Formula & Space group & System & Method & Remark & Result & measured \\
\hline
Ba$_2$CaO$_3$ (barium calcium oxide) & P-3m1 & - & DFT (r2SCAN) & - & shortest Ca–O bond length 2.52 Å; shortest Ba–O bond length 2.72 Å & - \\
Hf$_5$Zn intermetallic & P-62m & - & PET-MAD-S 1.6 (machine-learned potential) & - & enthalpy of formation 0.02 eV atom⁻¹ & - \\
Remeika phase La$_3$Co$_4$Sn$_{13}$ & - & - & DFT (r2SCAN) & - & V$_{zz}$(La) 7.96 ×10²¹ V/m²; EFG asymmetry (La) 0.00; La quadrupolar coupling magnitude 39.6 MHz; highest NQR transition frequency for La 8.49 MHz; V$_{zz}$(Co) 2.42 ×10²¹ V/m²; EFG asymmetry (Co) 0.00 & - \\
SrReTeO$_6$ & P312 & - & SevenNet-0 (machine-learned potential) & - & minimum optical phonon frequency ω$_{min}$ at the Γ point (imaginary modes negative) -179.6 cm^-1 & - \\
NaI & Fm-3m & at 300 K & r2SCAN+rVV10 & - & phonon frequency below which 50% of the heat is carried for a grain size of 100 nm 43 cm^-1; phonon frequency below which 90% of the heat is carried for a grain size of 100 nm 64 cm^-1 & - \\
Fr$_5$IrO$_6$ (francium iridium oxide) & C2/m & - & DFT (r2SCAN) & - & shortest Ir–O bond length 1.91 Å; shortest Fr–O bond length 2.89 Å & - \\
YHfIr & Pnma & - & DFT (r2SCAN) & - & Y 4d partial density of states at the Fermi level per eV per Y atom 0.74; Hf 5d partial density of states at the Fermi level per eV per Hf atom 0.90; Ir 5d partial density of states at the Fermi level per eV per Ir atom 0.20 & - \\
anatase TiO$_2$ & I4$_1$/amd & N substituting for O next to F substituting for O & hybrid DFT (HSE06) & shallow levels aren't counted & lowest stable charge state 0 e & - \\
CoSi(BO$_3$)$_2$ & R-3 & T = 300 K & r2SCAN+U & - & lattice thermal conductivity along the a axis 23 W/mK; κ$_L$ along b 23 W/mK; κ$_L$ along c 16 W/mK & - \\
KSrY(BO$_3$)$_2$ & R3m & - & an estimate of Ce³⁺'s light (r2SCAN+U ΔSCF and a learned potential's force constants) & - & estimated Stokes shift for trivalent cerium 0.44 eV; estimated PL linewidth of each Ce(III) doublet component at T = 300 K 270 meV & - \\
La$_{12}$Ni$_6$Ga intermetallic & Im-3 & - & DFT (r2SCAN) & - & reflectance at a wavelength of 450 nm 53 %; reflectance at a wavelength of 550 nm 57 %; reflectance at a wavelength of 633 nm 60 %; reflectance at a wavelength of 650 nm 62 % & - \\
Ti2VSbN & Cmcm & - & DFT (r2SCAN) & - & number of 5p electrons per antimony atom in filled states 3.7; DOS-weighted average of E − E$_F$ over occupied Sb 5p states -4.21 eV; number of 2p electrons per nitrogen atom in filled states 4.2; DOS-weighted average of E − E$_F$ over occupied N 2p states -5.72 eV & - \\
wurtzite ZnTe & - & (10-10)-plane biaxial strain: -2.4% & N12 & - & electron band mass 0.13 m0 & unstrained ZnTe (F-43m): electron mass = 0.13 m_e \\
K2TiTeSe2 & Cmcm & - & r2SCAN+rVV10 & - & number of 3p electrons per potassium atom in filled states 6.0; mean energy of the filled potassium 3p states measured from the valence band edge -14.01 eV; number of 3d electrons per titanium atom in filled states 2.7; mean energy of the filled titanium 3d states measured from the valence band edge -2.30 eV; number of 5s electrons per tellurium atom in filled states 1.8; mean energy of the filled tellurium 5s states measured from the valence band edge -10.02 eV & - \\
NiC2N4H2 & Pnnm & - & DFT (r2SCAN) & - & high-frequency edge of the phonon DOS 3471 cm^-1; highest LO phonon frequency at Γ 3471 cm^-1; DOS-weighted average phonon frequency ω$_{av}$ 848 cm^-1; T$_D$ derived from the average phonon frequency 1626 K; width of the largest phonon bandgap 1151 cm^-1; zero-point energy correction 157.7 meV atom⁻¹ & - \\
KLu2CuS4 & Cmcm & - & DFT (r2SCAN) & - & Lu quadrupolar coupling magnitude 218 MHz; highest NQR transition frequency for Lu 46.4 MHz; V$_{zz}$(Cu) -2.77 ×10²¹ V/m²; EFG asymmetry (Cu) 0.97; Cu quadrupolar coupling magnitude 14.7 MHz; highest NQR transition frequency for Cu 8.46 MHz & - \\
ordered Hf$_{0.5}$Ti$_{0.5}$As$_{0.5}$P$_{0.5}$ & P-6m2 & - & DFT (r2SCAN) & - & absorption cross section per unit volume of a small sphere in water from 400 to 700 nm 14 μm²/μm³; absorption cross section per unit volume of a small sphere in water from 700 to 1350 nm 5.8 μm²/μm³ & - \\
Pd$_3$CuZn intermetallic & Cmcm & - & DFT (r2SCAN) & - & DOS at the Fermi level 0.30 per eV per atom & - \\
CaSc$_2$O (calcium scandium oxide) & R-3m & NSP calculation & DFT (r2SCAN) & - & crystallographic density D$_x$ 3.00 g/cc; cohesive energy of the solid 4.63 eV atom⁻¹; DOS at the Fermi level 0.669 per eV per atom & - \\
LaPdMnGe$_2$ (lanthanum palladium manganese germanide) & I-4m2 & under 5 GPa pressure & DFT (r2SCAN) & without LO-TO splitting & top zone-centre optical mode 240 cm^-1 & - \\
LaYPd4Ga2 & P-6m2 & - & DFT (r2SCAN) & - & La 5d partial density of states at the Fermi level per eV per La atom 0.66; La 4f partial density of states at the Fermi level per eV per La atom 0.078; Y 4d partial density of states at the Fermi level per eV per Y atom 0.49; Pd 4d partial density of states at the Fermi level per eV per Pd atom 0.16; Ga 4s partial density of states at the Fermi level per eV per Ga atom 0.039; Ga 4p partial density of states at the Fermi level per eV per Ga atom 0.67 & - \\
glassy Hf$_{18.18}$Si$_{18.18}$N$_{18.18}$O$_{45.45}$ & - & native N interstitial, ⟨…⟩ over sites & hybrid DFT (HSE06) & this method failed its lab check in oxides; a learned potential made the glass & effective Hubbard correlation energy U of the defect in the 0 charge state 0.27 eV; effective Hubbard correlation energy U of the defect in the -1 charge state 0.59 eV; effective Hubbard correlation energy U of the defect in the -2 charge state -0.90 eV & - \\
Sr$_2$Au intermetallic & Pnnm & - & OFR2 & - & enthalpy of formation -0.53 eV atom⁻¹ & - \\
NdCu2BS4 & P3121 & (10-11) surface & DFT (r2SCAN) & - & γ$_{surf}$ 0.62 J/m^2 & - \\
BaRuSbO$_6$ & P312 & T = 300 K & DFT (r2SCAN) & - & median v$_g$ (heat carriers, highest-κ direction) 2.0 km/s; median lifetime of heat-carrying phonons along the direction of highest thermal conductivity 10 ps & - \\
O3-NaRhO2 & R-3m & Ho on Na's site & r2SCAN with HSE06 band edges & further charges may be stable & zero-phonon line for hole capture in charge state +1 2.00 eV; E$_{rel}$ (h⁺ capture at q = +1) 0.83 eV; mean phonon energy E$_{ph}$ for capture of a hole by the +1 charge state 50 meV; lower limit of the Huang-Rhys parameter for hole capture at q = +1 16.5; classical NMP hole-capture barrier (initial charge state +1) 0.41 eV; peak photon energy emitted if hole capture by the +1 charge state is radiative 1.17 eV & - \\
BiSbTe$_3$ & R3m & two-dimensional crystal, 1 ML & PET-OMAD-S+D3(BJ) (machine-learned potential) & - & cleavage energy E$_{cl}$ 0.76 J/m^2 & - \\
ordered Pd$_3$In$_{0.5}$Al$_{0.5}$ & P4/mmm & - & DFT (r2SCAN) & - & reflectance at a wavelength of 450 nm 60 %; reflectance at a wavelength of 550 nm 67 %; reflectance at a wavelength of 633 nm 65 %; reflectance at a wavelength of 650 nm 64 % & - \\
cubic CoSi$_2$(111) deposited on rhombohedral NaNO$_3$(0001) & - & - & r2SCAN+rVV10 & - & smallest cross-interface atomic separation 1.59 Å; interfacial dipole 0.66 eV & - \\
Sb2SeS2 & R-3m & holes & HSE06 + spin-orbit coupling & - & Seebeck coefficient at 300 K and a carrier concentration of 1e+18 cm⁻³ 579 μV/K; Seebeck coefficient at 300 K and a carrier concentration of 1e+19 cm⁻³ 385 μV/K; Seebeck coefficient at 300 K and a carrier concentration of 1e+20 cm⁻³ 208 μV/K; Seebeck coefficient at 300 K and a carrier concentration of 1e+21 cm⁻³ 71 μV/K & - \\
TlF$_3$ (thallium fluoride) & Pnma & - & DFT (r2SCAN) & - & average self-force constant of Tl 244 N/m; average self-force constant of F 98 N/m & - \\
RbNpF6 & R-3 & - & DFT (r2SCAN) & - & E$_{hull}$ 0.0 meV atom⁻¹; cohesive energy of the solid 4.84 eV atom⁻¹; crystallographic density D$_x$ 5.27 g/cc; formation energy E$_f$ calculated with spin–orbit coupling (SOC) -3.565 eV atom⁻¹ & - \\